Simulation summary

At the revTPSS level, LaTi2Al20 [Fd-3m] shows an E_form of -0.25 eV atom⁻¹.

According to BEEF-vdW, monoclinic SnSiO4 [P2/c] has an E_form of -2.08 eV atom⁻¹.

According to SCAN, cubic TiGa3 [Pm-3m] has an E_form of -0.39 eV atom⁻¹.

According to r2SCAN, orthorhombic Au5Zn2In [Cmmm] has an E_form of -0.17 eV atom⁻¹.

According to optB86b-vdW, L12 YPt3 [Pm-3m] has an E_form of -1.03 eV atom⁻¹. As measured, it has a formation enthalpy of -347.6 kJ/mol (direct synthesis calorimetry).

At the r²SCAN+rVV10 level, orthorhombic Cs3NbTe4 [Pnma] shows an E_form of -1.06 eV atom⁻¹.

At the r²SCAN+U level, ludwigite-type Ni2CoO2(BO3) shows an E_form of -1.66 eV atom⁻¹.

At the r2SCAN level, monoclinic CaAgTlIn [P21/m] shows an E_form of -0.31 eV atom⁻¹.

At the AM05 level, orthorhombic Y2Ga3 [Cmcm] (remark: doubtful: it includes the strain energy of another functional's geometry) shows an E_form of -0.69 eV atom⁻¹.

At the HSE06 level, rhombohedral CdCo3O4 [R-3m] (remark: doubtful: it includes the strain energy of another functional's geometry) shows an E_form of -1.25 eV atom⁻¹.

According to r²SCAN+rVV10, trigonal ZrSnSe2Te2 [P3m1] has an E_form of -0.79 eV atom⁻¹.

According to PBEsol, BeCd2SSe2 [Imm2] has an E_form of -0.61 eV atom⁻¹.

According to r2SCAN, BaY4Ag5 [P4/mmm] has an E_form of -0.28 eV atom⁻¹.

At the r2SCAN level, orthorhombic TaVCo2Si2 [Pmn21] shows an E_form of -0.60 eV atom⁻¹.

According to r²SCAN+U, monoclinic Ag5Mn2F12 [C2/m] has an E_form of -1.87 eV atom⁻¹.

At the r2SCAN level, a random alloy of MnPd0.5Ni0.5 [P4/mmm] shows an E_form of -0.37 eV atom⁻¹.

According to PBEsol, L12 PdCu3 [Pm-3m] has an E_form of -0.09 eV atom⁻¹.

According to vdW-DF3-opt2, tetragonal SrAuSi3 [I4mm] has an E_form of -0.40 eV atom⁻¹.

According to r2SCAN, cubic PdAuZnAl [F-43m] has an E_form of -0.52 eV atom⁻¹.

According to r²SCAN+rVV10, rhombohedral RbKSc2Br8 [R-3] has an E_form of -1.88 eV atom⁻¹.

According to SCAN, orthorhombic TaNbNi [Ima2] (remark: doubtful: it includes the strain energy of another functional's geometry) has an E_form of -0.22 eV atom⁻¹.

At the LDA level, monoclinic SrCa2PbTe4 [P2/m] (remark: doubtful: it includes the strain energy of another functional's geometry) shows an E_form of -1.37 eV atom⁻¹.

According to PBEsol, TiRh [P4/mmm] has an E_form of -0.74 eV atom⁻¹. In experiments on TiRh (phase not stated), the formation enthalpy is -143 kJ/mol (calorimetry at 1400 K, high-temperature mixing calorimetry).

At the r²SCAN+rVV10 level, TaNbSiTe4 [P21/c] shows an E_form of -0.51 eV atom⁻¹.

According to r²SCAN+rVV10, rhombohedral CuAlP2Se6 [R3] has an E_form of -0.36 eV atom⁻¹.

At the r2SCAN level, tetragonal TaAu [P4/mmm] shows an E_form of -0.04 eV atom⁻¹.

At the r2SCAN level, Tl7InTe4 [P3m1] shows an E_form of -0.34 eV atom⁻¹.

At the r²SCAN+rVV10 level, monoclinic Na2ThTe3 [C2/m] shows an E_form of -1.35 eV atom⁻¹.

At the r²SCAN+rVV10 level, tetragonal Ba4InBi4 [P42/nmc] shows an E_form of -0.97 eV atom⁻¹.

According to r2SCAN, ErMgPd [P-62m] has an E_form of -0.71 eV atom⁻¹.

According to r²SCAN+rVV10, Rb5SbS4Br2 [Amm2] has an E_form of -1.33 eV atom⁻¹.

At the r²SCAN+rVV10 level, Rb5AuCl4 [I4/mmm] shows an E_form of -1.84 eV atom⁻¹.